First-principles data

CaAg₂SnS₄ in I-42m, no. 121 | hybrid DFT (HSE06) | calculated direct gap Eg,dir: 2.166 eV | direction-averaged hole mass mh (harmonic mean): 0.641 m_e
Bi₄O₇ in P-1, no. 2 | DD-r²SCANH | calculated direct gap Eg,dir: 2.739 eV; vs observed: band gap = 1.89 eV (optical gap quoted from earlier work)
Mg2AgH5 in Cmcm | optB88-vdW | calculated direct gap Eg,dir: 1.092 eV
Cd₂Hg₂ZnS₅ in R3m, no. 160 | evGW@r²SCAN | calculated direct gap Eg,dir: 1.175 eV
CaInBr₃ in Cmcm, no. 63 | GW (G0W0 from r²SCAN) | calculated direct gap Eg,dir: 5.112 eV
SiGe in P3m1, at 1.5 GPa | hybrid DFT (HSE06) | calculated direct gap Eg,dir: 1.394 eV
CdSiN₂ in I-42d, no. 122, at a pressure of 5 GPa | BEEF-vdW | calculated direct gap Eg,dir: 2.411 eV
Hf₄SnS₃Se₇ in P3m1, no. 156, +1.6% strain along the [1-100] axis, no transverse cell relaxation | PBE0 (remark: doubtful: the step to a band edge, which was taken from another method's bands, may not hold here) | calculated direct gap Eg,dir: 2.603 eV
SrAg₂GeS₂Se₂ in P1, no. 1, under biaxial strain of -1% in the (010) plane | GW (G0W0 from HSE06) | calculated direct gap Eg,dir: 1.390 eV
Ba₄SeTe₃ in Pmmm, no. 47, -2.4% biaxial strain parallel to (001), zero out-of-plane strain | hybrid DFT (HSE06) | calculated direct gap Eg,dir: 2.229 eV
Cd₃MoN₄ in Pmn2₁, no. 31 | DFT (r2SCAN) | calculated direct gap Eg,dir: 1.719 eV
Pb₄SnSe₃Te₂ in I4mm, no. 107, +2% biaxial strain parallel to (001), zero out-of-plane strain | hybrid DFT (HSE06) | calculated direct gap Eg,dir: 0.806 eV | strain energy per atom: 8.891 meV atom⁻¹ | average in-plane normal stress (+ tensile, − compressive): 2.176 GPa
Zn₃WN₄ in I-42m, no. 121 | DFT (r2SCAN) | calculated direct gap Eg,dir: 2.634 eV
MgGa₂SiN₄ in I-42m, no. 121, under biaxial strain of -1.5% in the (001) plane | hybrid DFT (HSE06) | calculated direct gap Eg,dir: 4.513 eV
Sn₂HfS₂Se₄ in P3m1, no. 156 | HISS | calculated direct gap Eg,dir: 1.895 eV
CaNb2S6 in C2/m, -1% uniaxial strain along [100] | N12-SX | calculated direct gap Eg,dir: 1.973 eV
Sr4ZnCdBi4 in Cm | hybrid DFT (HSE06) | calculated direct gap Eg,dir: 0.410 eV
cadmium germanium diphosphide chalcopyrite, under biaxial strain of +0.8% in the (110) plane | HLE17 | calculated direct gap Eg,dir: 1.050 eV; vs observed: unstrained CdGeP2 (I-42d): band gap = 1.8 eV
LiCd₂AlSe₄ in I-4, no. 82, at a pressure of 8 GPa | DD-r²SCANH | calculated direct gap Eg,dir: 3.673 eV
Hf₂TiS₅Se in Cm, no. 8 | RS-DDH | calculated direct gap Eg,dir: 1.115 eV
InAl2NP2 in I-4m2, -4.5% uniaxial strain along [001] | TPSSh | calculated direct gap Eg,dir: 1.332 eV
CaMgSbCl in R-3m, no. 166, using the CaMgAsCl cell parameters | rVV10 | calculated direct gap Eg,dir: 1.782 eV
LiLa₂CuO₂S₂ in P-4m2, no. 115, under biaxial strain of +0.8% in the (100) plane | HISS | calculated direct gap Eg,dir: 3.763 eV
MgAgGaSe₃ in Cm, no. 8 | HISS | calculated direct gap Eg,dir: 1.722 eV